{"compound": "ordered GeSe0.75S0.25", "space_group": "Pmn21", "method": "HSE06 + SOC", "Seebeck coefficient S of the undoped material at 600 K [uV/K]": 102, "Seebeck coefficient S of the undoped material at 900 K [uV/K]": 49}
{"compound": "TiTa4Nb", "space_group": "P-3m1", "method": "r2SCAN", "Fermi-level density of states g(E_F) in the presence of SOC [per eV per atom]": 1.38, "atomization energy per atom with SOC [eV/atom]": 6.81}
{"compound": "LaRu2As2(103) surface", "space_group": "I4/mmm", "system": "Ru termination above As", "method": "r2SCAN", "perpendicular relaxation of the outermost ruthenium atoms away from the slab's central plane [Å]": -0.48}
{"compound": "cubic CdF2", "method": "r²SCAN+D3(BJ)", "V/N [Å^3/atom]": 13.0, "measured": "volume = 13.03 Å³/atom (diffraction)"}